DFT results

At the r2SCAN+SOC level, TeOF2 (P21, No. 4) shows a SOC-corrected r2SCAN band gap of 4.71 eV.

According to r2SCAN, Tl3Zn2PdF9 (P-3m1, No. 164) has a cell volume per atom of 14.6 Å3/atom.

At the r2SCAN level, Ag7SiF12 (R-3) shows a maximum ρλ over the transport axes of 117 ×10⁻¹⁶ Ω m² and a current spin polarization of -91 %.

According to r2SCAN on a learned potential's paths, Li hopping between interstitial positions in LiGa (Fd-3m, No. 227) (path: the easiest) has a diffusion energy barrier of 0.02 eV.

At the r2SCAN+rVV10 level, Cr4Sb2P3 (Pmn21, No. 31) shows a net magnetization of 0.34 Bohr magnetons per atom.

According to r2SCAN+rVV10, Ca2As (Fm-3m, No. 225) has an interband ε2 at 3 eV of 3.6 and an interband ε2 at 5 eV of 5.4.

According to PET-OMAD-S (machine-learned potential), La3Sn (I4/mmm) has a cell volume per atom of 30.1 Å3/atom. When La3Sn (Pm-3m) is measured, the volume is 33.65 Å³/atom (diffraction).

At the LDA level, MoPtAl2 (P4/mmm, No. 123) (on the lattice of MoCuAl2) shows a calculated band gap of 0.00 eV.

According to r2SCAN+rVV10 with HSE06 band edges, a vertical PtS2/MoxW1−xS2 (x = 0.75) heterostructure of monolayers (remark: this method failed a lab check: barrier for holes) has an Ev(bottom layer) - Ev(top layer) of 0.742 eV.

At the r2SCAN level, Ba2Rh4InSn3 (P-4m2, No. 115) shows a ħω_p (intraband, unscreened) of 3.52 eV, a lowest unscreened intraband plasma energy over electric-field directions of 2.72 eV, a ħω of the lowest plasmon of 11.46 eV, a −ε1/ε2 at 633 nm of 0.12, a percentage of solar radiation absorbed by an opaque slab of 40 % and a luminous transmittance of a 10 nm thick film of 29 %.

According to HSE06, a random alloy of Cu2SiSe1.125S1.875 (Cc) has a calculated band gap of 1.99 eV.

According to r2SCAN, TiCrMn (Amm2, No. 38) has a plasma frequency of 1.88 eV, a root-mean-square Fermi velocity of 1.59 ×10⁵ m/s, a product of electrical resistivity ρ and carrier mean free path λ of 25.0 ×10⁻¹⁶ Ω m², a minimum plasma energy ħω_p of 1.41 eV, a maximum plasma energy ħω_p of 2.43 eV and a ρ0λ along the best axis of 17.3 ×10⁻¹⁶ Ω m².

At the r2SCAN level, Yb3Cu4Ge4(121) (Immm, No. 71) (Cu-terminated, with Ge beneath) shows a displacement of surface copper atoms away from the middle of the slab of -0.35 angstrom.

According to r2SCAN+rVV10, Cs2CuI2Cl4 (I4/mmm, No. 139) has a calculated direct gap Eg^dir of 1.05 eV and a calculated band gap with SOC of 0.85 eV.

At the r2SCAN+D3(BJ) level, a free-standing 2D crystal of MgSnAt4 (C2/m, No. 12) (1 layer) shows a CBM depth below vacuum of 3.29 eV.

According to r2SCAN+rVV10, amorphous yttrium hafnium aluminum lanthanum oxide (Y0.29Hf0.28Al0.25La0.18O1.64) (remark: a learned potential made the glass; this method failed its lab check; its conductivities tend to be low) has a thermal conductivity at 100 K from Allen-Feldman theory of 0.401 W m⁻¹ K⁻¹, a thermal conductivity at 150 K from Allen-Feldman theory of 0.552 W m⁻¹ K⁻¹, a thermal conductivity at 200 K from Allen-Feldman theory of 0.661 W m⁻¹ K⁻¹, a thermal conductivity at 250 K from Allen-Feldman theory of 0.738 W m⁻¹ K⁻¹, a thermal conductivity at 400 K from Allen-Feldman theory of 0.859 W m⁻¹ K⁻¹ and a thermal conductivity at 500 K from Allen-Feldman theory of 0.895 W m⁻¹ K⁻¹.

According to r2SCAN, MnAu14Ge (Amm2) has a Mn-site μ_spin magnitude (incl. SOC) of 4.27 μ_B.

At the HISS level, Fe2PdAl2B2 (Cmmm) shows a density of states within about 0.2 eV of the Fermi energy of 0.165 states/eV per atom, a spin polarization P close to the Fermi level of -3.28 % and a highest spin moment of any atom of 2.121 μ_B.

According to r2SCAN, TiCr (P63/mmc, No. 194) has an E_f of 0.16 eV per atom.

At the r2SCAN with HSE06 band edges level, an YPt3/Si(111) stack (remark: this method failed its lab check) shows a ΦBn of 0.35 eV and a ΦBp of 0.76 eV.

At the r2SCAN level, the (010) surface of Ag2PdIrF8 (P-1) (ending in Ag over F) shows a surface energy σ of 0.29 J m-2.

At the r2SCAN level, YMg5Rh2 (Immm, No. 71) shows a maximum ρλ over the transport axes of 19.6 ×10⁻¹⁶ Ω m².

According to r2SCAN+rVV10, BaLaAgTe3 (Cmcm) has a main component Vzz of the EFG tensor at Ag of -1.80 ×10²¹ V/m², an EFG asymmetry parameter η at the Ag site of 0.84, a main component Vzz of the EFG tensor at Ba of -3.60 ×10²¹ V/m², an EFG asymmetry parameter η at the Ba site of 0.07, a size of the Ba NMR quadrupolar coupling CQ of 20.6 MHz and a max. NQR freq. (Ba) of 10.3 MHz.

At the r2SCAN level, Rb2Gd4Ag4S9 (C2/m) shows a net magnetization of 0.00 Bohr magnetons per atom.

According to r2SCAN with HSE06 band edges, a Cu-on-Al antisite defect in AgCuAl2Se4 (I-42m, No. 121) (in the growth that favours it most) (remark: further charges may be stable) has a defect formation energy ΔHD,q (q = 0, EF = EV) of 0.80 eV and a defect formation energy ΔHD,q (q = -2, EF = EV) of 2.24 eV.

At the HSE06 level, Hf3ZrC4 (Pm-3m, No. 221) shows a cell volume per atom of 12.6 Å3/atom.

According to DD-RSH-CAM, a Zr self-interstitial in HfZr3O8 (P1, No. 1) (remark: further charges may be stable) has a transition level (4+/2+) above Ev of 4.27 eV, a transition level (4+/2+) below Ec of 2.28 eV, a double donor level (2+/+) above Ev of 4.53 eV, a double donor level (2+/+) below Ec of 2.02 eV, a donor level (+/0) above Ev of 4.80 eV and a donor ionization energy (+/0) of 1.74 eV.

According to HSE06, Sr2PtAuZn2Si4 (C222, No. 21) has a calculated band gap of 0.00 eV.

According to strained cells' levels (r2SCAN, without spin-orbit coupling), CuMg2InSe4 (I-42m, No. 121) (temperature: 600, bands: hse06, carriers: electrons, doping: 19) has a conduction-band deformation potential of 3.4 eV.

At the HSE06 level, K2CdSnI6 (R3, No. 146) (+2% biaxial strain in the (0001) plane) shows an electron band mass of 0.35 m₀.

According to r2SCAN, NbV2Ru3 (P4/mmm) has an elastic modulus c11 of 424 GPa, an elastic modulus c12 of 158 GPa, an elastic modulus c13 of 183 GPa, an elastic modulus c33 of 372 GPa, an elastic modulus c44 of 88.4 GPa and an elastic modulus c66 of 81.7 GPa.

At the r2SCAN level, Sb2S3 (R-3c, No. 167) (on the lattice of Sb2Se3) shows a mean nearest-neighbour distance of 2.548 angstrom and an average nearest-neighbor distance at the 4-coordinate S site of 2.876 angstrom.